Computed values

DFT-r2SCAN predicts that Ca₅Bi (Cmmm) has a shear modulus of 15.8 GPa, a Young's modulus of 38.6 GPa, a Poisson ratio of 0.22, a density of 3.14 g/cm³, a hydrostatic bulk modulus of 22.8 GPa and a universal anisotropy index of 1.1.

DFT-r2SCAN predicts that Ca₂SiO₄ (P2₁/c) has a shear modulus of 44.8 GPa, a Young's modulus of 116 GPa, a Poisson ratio of 0.30, a density of 3.04 g/cm³, a hydrostatic bulk modulus of 95.6 GPa and a universal anisotropy index of 0.39. Measurements on it find a density of 3.31 g/cm³ (β (larnite), X-ray density) and a bulk modulus of 103 GPa (powder). Measurements on Ca2SiO4 (phase not stated) find a Young's modulus of 140 GPa.

DFT-r2SCAN gives ZrFe6Ge6 (P6/mmm) a shear modulus of 89.5 GPa, a Young's modulus of 223 GPa, a Poisson ratio of 0.24, a density of 7.92 g/cm³, a hydrostatic bulk modulus of 144 GPa and a universal anisotropy index of 0.20.

DFT-r2SCAN predicts that Ca₃SiO₄Br₂ (P-1) has a shear modulus of 18.2 GPa, a Young's modulus of 49.1 GPa, a Poisson ratio of 0.35, a density of 3.45 g/cm³, a hydrostatic bulk modulus of 52.8 GPa and a universal anisotropy index of 1.8.

r2SCAN+rVV10 predicts that Ba₂GeO₂Te₂ (P2₁/m) has a shear modulus of 22.9 GPa, a Young's modulus of 57.7 GPa, a Poisson ratio of 0.26, a density of 5.80 g/cm³, a hydrostatic bulk modulus of 40.2 GPa and a universal anisotropy index of 0.34.

DFT-r2SCAN gives anatase-type ZrO2 (I41/amd) a shear modulus of 40 GPa and a Young's modulus of 111 GPa. In experiments on ZrO2 (P21/c), the Young's modulus is 244 GPa (powder, compiled measurements extrapolated to zero porosity). In experiments on ZrO2 (baddeleyite, P21/c), the shear modulus is 97 GPa.

DFT-r2SCAN predicts that MgTaRuRh (F-43m) has a shear modulus of 113 GPa, a Young's modulus of 287 GPa, a Poisson ratio of 0.28, a density of 11.3 g/cm³, a hydrostatic bulk modulus of 214 GPa and a universal anisotropy index of 0.02.

r2SCAN+rVV10 predicts that K₂AgPS₄ (P-1) has a shear modulus of 10.0 GPa, a Young's modulus of 26.4 GPa, a Poisson ratio of 0.31, a density of 2.88 g/cm³, a hydrostatic bulk modulus of 22.9 GPa and a universal anisotropy index of 1.9.